Computed values

At the r2SCAN level, the barium manganese oxide BaMn$_2$O$_3$ [Immm, no. 71] shows a highest magnetic moment on any atom of 3.91 μB, a net magnetization of 0.00 T and a magnetic energy difference ΔE = E$_{other}$ − E$_{FM}$ (lowest-energy other order) of -130 meV per magnetic atom. As measured, it has an ordered moment of 4.7 μB (for Mn, roughly, at 3 K, by neutron diffraction, on a powder). According to r2SCAN+rVV10, the rubidium tin chloride RbSn$_2$Cl$_5$ [I4/mcm, no. 140] has a theoretical band gap of 3.20 eV. According to r2SCAN, for the best-conducting or the mean polarisation, Na2Ca5O5 [I4/mmm] (wavelength: 633, thickness: 10) has a lowest plasmon excitation energy (polarization-averaged or polarized along the best-conducting direction) of 1.87 eV and an interband onset energy (interband ε₂ = 1, best-conducting or average polarisation) of 4.72 eV. At the r2SCAN, from the Fermi surface level, Zr$_2$CS MAX phase [P6$_3$/mmc, no. 194] shows an average Drude plasma frequency of 3.27 eV.